| Formula | Space group | experiment | Method | Remark | Result |
|---|---|---|---|---|---|
| AgNiNpO6 | P-31c | - | HSE06 | - | calculated min. direct gap 0.26 eV |
| Nb2CoIrGe2 | Pm | - | HSE06 | - | calculated min. direct gap 1.47 eV; calculated fundamental gap including spin–orbit effects 1.38 eV; calculated Eg^dir (with SOC) 1.40 eV |
| Rb2Li2USe4 | C2/m | - | HSE06 | - | calculated min. direct gap 2.71 eV |
| Sn2TeS6 | No. 162 | - | r²SCAN+rVV10 | - | calculated min. direct gap 1.64 eV; calculated fundamental gap including spin–orbit effects 0.96 eV |
| Be2TeS | No. 122 | - | HSE06 | - | calculated min. direct gap 2.97 eV |
| CuRuF7 | No. 74 | - | HSE06 | - | calculated min. direct gap 3.07 eV |
| NdPSe4 | No. 2 | - | HSE06 | 4f levels left out | calculated min. direct gap 2.05 eV |
| C6H8N2O2 | No. 2 | - | HSE06 | - | calculated min. direct gap 4.65 eV; calculated fundamental gap including spin–orbit effects 4.50 eV |
| Na2Zn5S6 | P-4m2 | - | HSE06 | - | calculated min. direct gap 3.16 eV |
| BaFe6As4O20 | Pm | - | r²SCAN+U | - | calculated min. direct gap 2.23 eV |
| β-Ga2Se3 | No. 9 | band gap = 1.98 eV (β, 300 K, electrical) | revPBE | - | calculated min. direct gap 1.08 eV |
| Tl2S | P63/mmc | Tl2S (R-3): band gap = 1.2 eV | r²SCAN | - | calculated min. direct gap 0.89 eV |
| Ga3V8Mo4S24 | P1 | - | HSE06 | - | calculated min. direct gap 1.27 eV |
| RbPb2Cl5 | No. 14 | band gap = 4.83 eV (monoclinic) | HSEsol | - | calculated min. direct gap 4.65 eV |
| Eu5O4(SeO3)2Cl3 | No. 12 | - | HSE06 | - | calculated min. direct gap 2.23 eV |
| tetragonal YNbO4 | - | YNbO4 (C2/c): band gap = 4.4 eV (transmittance); YNbO4 (monoclinic fergusonite, C2/c): band gap = 4.55 eV (powder, UV-vis diffuse reflectance) | GW (G₀W₀@r²SCAN) | - | calculated min. direct gap 6.18 eV; Z(VBM) 0.77; Z(CBM) 0.80; calculated fundamental gap including spin–orbit effects 6.01 eV; calculated Eg^dir (with SOC) 6.18 eV |
| α-LaSc3(BO3)4 | - | - | HSE06 | - | calculated min. direct gap 6.53 eV; calculated fundamental gap including spin–orbit effects 6.42 eV |
| CaPdF6 | No. 163 | - | HSE06 | - | calculated min. direct gap 4.39 eV; calculated fundamental gap including spin–orbit effects 4.38 eV |
| Rb2MnHCl6 | I4/mmm | - | HSE06 | - | calculated min. direct gap 2.54 eV |
| Na3Mg2RhO6 | No. 12 | - | HSE06 | - | calculated min. direct gap 1.54 eV |
| AlSbO4 | No. 14 | - | HSE06 | - | calculated min. direct gap 3.81 eV |
| matlockite-type SrBrF | P4/nmm | - | HSE06 | - | calculated min. direct gap 6.47 eV; calculated fundamental gap including spin–orbit effects 6.28 eV; calculated Eg^dir (with SOC) 6.28 eV |
| KIn(CO3)2 | No. 148 | - | HSE06 | - | calculated min. direct gap 6.07 eV; calculated fundamental gap including spin–orbit effects 5.40 eV |
| MnO | P42/mnm | MnO (Fm-3m): density = 5.4 g/cm³ (given as specific gravity) | HSE06 | - | calculated min. direct gap 2.05 eV; mass per unit volume 4.25 g cm⁻³; decomposition energy (negative if stable) 25 meV atom⁻¹ |